Compound, Symmetry, System, Functional, Remark, Result, lab value
ZnMgSSe, P3m1, -, PBEsol, -, lowest optical phonon at the zone centre (negative if imaginary) 58.79 cm⁻¹; mean lattice thermal conductivity at 300 K 10.70 W/(m K); lattice thermal conductivity across the c axis at 300 K 11.10 W/(m K); lattice thermal conductivity along the c axis at 300 K 9.886 W/(m K); mean lattice thermal conductivity at 300 K with a single isotope of each element 11.33 W/(m K), -
purple gold (AuAl₂), -, -1% biaxial strain in the (001) plane, r²SCAN, -, phonon-limited resistivity at 300 K 5.9 μΩ cm, unstrained AuAl2 (Fm-3m): resistivity 8 μΩ cm
Mn₂I₃Cl, C2, -, r2SCAN+U+rVV10, -, density 4.01 g/cm³; energy above competing phases 81 meV/atom, -
iron dioxide, P4₂/mnm, -, r²SCAN, -, calculated least direct gap 0.85 eV, -
Hg₂SiTe₄, I-4, -, r2SCAN+rVV10, -, static dielectric constant 17.3, -
GeSiSe₄, I-4, -, r2SCAN+rVV10, -, density 4.39 g/cm³; cohesive energy 3.69 eV/atom, -
Mn₂USi₂, I4/mmm, -, r²SCAN, -, largest atomic moment 3.20 μB; magnetisation 0.00 T; size of the spin polarisation at Fermi level 0.0 %; lead of parallel spins over the best other order -89 meV per magnetic atom, -
Cs4Ni3IrO8, C2/m, -, r²SCAN, -, density 5.22 g/cm³; energy above competing phases 36 meV/atom; cohesive energy 4.18 eV/atom, -
GeI4, I-43m, -, r2SCAN+rVV10, -, formation energy -0.25 eV/atom, GeI4 (Pa-3): formation enthalpy -141.8 kJ/mol (298 K)
Al₂PAs, Pm, "+1.6% uniaxial strain along [010], other dimensions held", PBE, -, static dielectric constant 11.1, -
"GeO₂ doped to 10^15 cm⁻³ with gallium, grown at 1100 °C in 10^0 bar of hydrogen with the anion chemical potential a fraction 1 of the way from the anion-poor to the anion-rich limit, and subsequently annealed at 1100 °C", -, -, VASP (PBEsol with hybrid band edges), "hydrogen from H2 or its compound with the anion, whichever gives it the lower chemical potential", acceptor level 0.178 eV, -
NaCl-type thallium(I) bromide, -, -, PBE, -, shear modulus (Hill average) 6.52 GPa; Young's modulus (Hill average) 17.24 GPa; elastic constant C11 34.63 GPa; elastic constant C12 7.07 GPa; elastic constant C44 3.74 GPa, "TlBr (Pm-3m): shear modulus 8.9 GPa, Young's modulus 24 GPa"
CrB-type calcium monosilicide, Cmcm, at 8 GPa, PET-MAD-S 1.6 (machine-learned potential), -, volume 21.1 Å³/atom, CaSi (Cmcm) at ambient pressure: volume 24.22 Å³/atom (diffraction)
Zn₂Nb, Fd-3m, -, r²SCAN, -, volume 14.7 Å³/atom, Zn2Nb (P63/mmc): volume 15.02 Å³/atom (diffraction)
chromium(II) sulfide, P4₂/mmc, -, r²SCAN, -, density 3.46 g/cm³; energy above competing phases 109 meV/atom; cohesive energy 4.01 eV/atom, "CrS (monoclinic, C2/c): density 4.09 g/cm³ (theoretical density); CrS (phase not stated): cohesive energy 824 kJ/mol (heats of formation)"
CdLa₂S₂I₄, R-3m, -, r2SCAN+rVV10, -, density 4.93 g/cm³; energy above competing phases 32 meV/atom; cohesive energy 4.10 eV/atom, -